First-principles data

When barium oxide (100) grown on rhombohedral lanthanum aluminate (01-12) is calculated with r2SCAN+rVV10, the shortest distance across is 2.43 Å.

When BiGaO$_2$S (space group P4mm) is calculated with DFT-r2SCAN, the electron Frohlich coupling is 1.14, the electron polaron binding is 57 meV, the electron polaron mass is 0.39 m_e, the hole Frohlich coupling is 1.94, the hole polaron binding is 98 meV and the hole polaron mass is 1.2 m_e.

We ran r2SCAN+rVV10 on v$_{\mathrm{I}}^{0}$ (site 1 of 3) in ordered Rb$_{0.8}$K$_{0.2}$I (space group Immm) (30 atoms per supercell, pure elements as reference) (remark: doubtful: it includes the strain energy of another functional's geometry) and found that its formation energy is 4.2 eV.

When the F$_{\mathrm{O}}$–Mg$_{\mathrm{Hf}}$ pair in HfO$_2$ (space group Pca2$_1$) is calculated with DFT-HSE06 (remark: the host may rearrange around F_O–Mg_Hf(+2); a lower state of F_O–Mg_Hf(+2) may be missing; the host may rearrange around F_O–Mg_Hf(+1)), the transition level above valence band (+2/+1) is 0.52 eV and the transition level below conduction band (+2/+1) is 5.56 eV.

We ran DFT-PBEsol on L21 GdInPd$_2$ and found that its lowest optical phonon at the zone centre (negative if imaginary) is 73.24 cm⁻¹.

We ran r2SCAN shifted to the HSE06 gap on Sr3SeO6 (space group R-3) and found that its refractive index at 589 nm (across c) is 1.87 and its refractive index at 589 nm (along c) is 1.86.

We ran DFT-r2SCAN on PtPu (space group R-3m) (remark: not the ground state) and found that its net magnetic moment is 2.6 μB/atom. In experiments on PtPu (Cmcm), the saturation moment per atom is 0.11 μB (magnetisation).

We ran r2SCAN+rVV10 with HSE06 band edges on I$_{\mathrm{Se}}$ in Ba$_2$Se$_2$Te (space group I4/mmm) (at the allowed chemical potentials that minimize its formation energy) and found that its formation energy with Fermi level at valence band top (charge +1) is 0.23 eV, its formation energy with Fermi level at valence band top (charge 0) is 1.30 eV and its formation energy with Fermi level at valence band top (charge -1) is 2.97 eV.